Computed values

## Sr₂Mn₃O₈ [C2/m, #12]
r2SCAN+U results
density: 4.77 g/cm³

## beryllium-doped AlP containing 47 mol% InP, with a dopant concentration of 10^16.6 cm⁻³, after growth in 10^−1 bar of hydrogen at 720 °C and anion share 0.4 followed by annealing at 550 °C
VASP (PBEsol with hybrid band edges) results
remark: in holes, at the solubility limit
log10 of the doping limit per cm³: 17.03

## B₂AsSb [P4̄m2, #115], +2.4% biaxial strain parallel to (001)
DFT (PBEsol) results
shear modulus (Hill average): 97.22 GPa
Young's modulus (Hill average): 222.0 GPa
elastic constant C11: 231.7 GPa
elastic constant C12: 15.74 GPa
elastic constant C13: 58.76 GPa

## ordered MgTe₀.₇₅Se₀.₂₅ [Cm, #8]
DFT (PBEsol) results
theoretical band gap: 1.99 eV

## LiSr₂ReN₄ [I4̄, #82]
DFT (PBE) results
magnetic moment: 0.00 μB/atom

## beta-magnesium silicide
HSE06@PBE results
theoretical smallest direct gap: 2.560 eV
expt.: smallest direct gap = 2.27 eV (antifluorite, E0 transition at k = 0, tentative assignment, electroreflectance)

## AgCuAl₂ [P3m1, #156]
r2SCAN meta-GGA results
mean Fermi velocity: 8.719 10⁵ m/s
Drude plasma energy (mean over directions): 6.704 eV
Drude plasma energy (in the basal plane): 6.838 eV
Drude plasma energy (along c): 6.428 eV
resistivity times mean free path, ρλ (mean over directions): 11.77 10⁻¹⁶ Ω m²
resistivity times mean free path, ρλ (in the basal plane): 11.37 10⁻¹⁶ Ω m²

## CuSnO₂ [P4mm, #99], atomically thin sheet, 1 monolayer
PBE+D3(BJ) results
remark: doubtful
cleavage energy: 0.38 J/m2

## LuAuGe [P6₃mc, #186], at the lattice parameters of LaAuGe
DFT (PBE) results
density of states within about 0.2 eV of the Fermi level: 0.314 states/eV per atom

## cubic perovskite cesium cadmium fluoride
r2SCAN+rVV10 results
formation energy: -2.78 eV/atom

## barium pentafluoroaluminate [Pnma, #62]
r2SCAN meta-GGA results
magnetic moment: 0.00 μB/atom

## fluorite CdF2 [Fm-3m]
optB88-vdW results
shear modulus (Hill average): 25.58 GPa
Young's modulus (Hill average): 70.59 GPa
elastic constant C11: 167.2 GPa
elastic constant C12: 63.05 GPa
elastic constant C44: 15.20 GPa
expt.: shear modulus = 33 GPa, C11 = 184 GPa (cubic), C12 = 66.74 GPa, C44 = 21.8 GPa